When BaIr2P2 (I4/mmm) is measured, the volume is 19.58 Å³/atom (diffraction). According to r2SCAN, BaIr2P2 (P3221) has a cell volume per atom of 19.6 Å³ per atom.
According to PBEsol, Hg₅S₂Te₃ (Imm2, no. 44) (remark: doubtful: two programs disagree under PBEsol) has a cell volume per atom of 30.5 Å³ per atom.
According to BEEF-vdW, Mg₄HgS₂Se₃ (R3m, no. 160) has a cell volume per atom of 26.3 Å³ per atom.
According to r²SCAN+rVV10, CdBr₂Cl₃ (P1, no. 1) has a cell volume per atom of 27.9 Å³ per atom.